Calculated properties

When tetragonal HgMg₂SeTe₂ [I-4m2] is calculated with PET-OMAD-S (machine-learned potential), the G_H is 10.70 GPa, the aggregate Young's modulus Y (VRH) is 29.42 GPa, the single-crystal elastic constant C11 is 58.06 GPa, the single-crystal elastic constant C12 is 27.38 GPa, the single-crystal elastic constant C13 is 35.45 GPa and the single-crystal elastic constant C33 is 42.35 GPa. We ran r²SCAN on rhombohedral In₇Nb₂C [R-3m] and found that its net spin moment is 0.00 μ_B/atom. We ran r²SCAN+U+rVV10 on MnRuBr6 [R-3] and found that its atomic volume is 25.4 Å3/atom. We ran GGA-PBEsol on AlNb₂C MAX phase [P6₃/mmc] ((10-10) in-plane biaxial strain of -1.5%) and found that its resistivity ρ at 300 K is 15.1 uOhm cm. Experiment gives unstrained AlNb2C (P63/mmc) a resistivity of 39 μΩ cm (295 K). When monoclinic Sn₃SeS₂ [P2₁/c] (gap: HSE06, wavelength: 1550, thickness: 500) is calculated with r²SCAN with independent particles and HSE06's gap, at 1550 nm, the refractive index n at 1550 nm (below the direct band gap) is 3.50 and the birefringence Δn at 1550 nm for a photon energy below the direct gap is 0.135. We ran PET-OMat-S (machine-learned potential) on cubic AlFeBi₂O₆ [Fm-3m] and found that its lowest optical phonon frequency at Γ (imaginary shown as negative) is -257.8 cm⁻¹. We ran r²SCAN+rVV10 on Y4PtTe3 [Pm-3m] and found that its calculated density is 6.98 g/cm³, its formation energy with respect to competing phases is 186 meV atom⁻¹, its atomisation energy per atom is 5.25 eV/atom and its DOS at the Fermi level is 0.72 per eV per atom. We ran r²SCAN on CrB-type GaLu and found that its calculated density is 9.24 g/cm³, its formation energy with respect to competing phases is -55 meV atom⁻¹, its atomisation energy per atom is 4.27 eV/atom and its DOS at the Fermi level is 0.54 per eV per atom.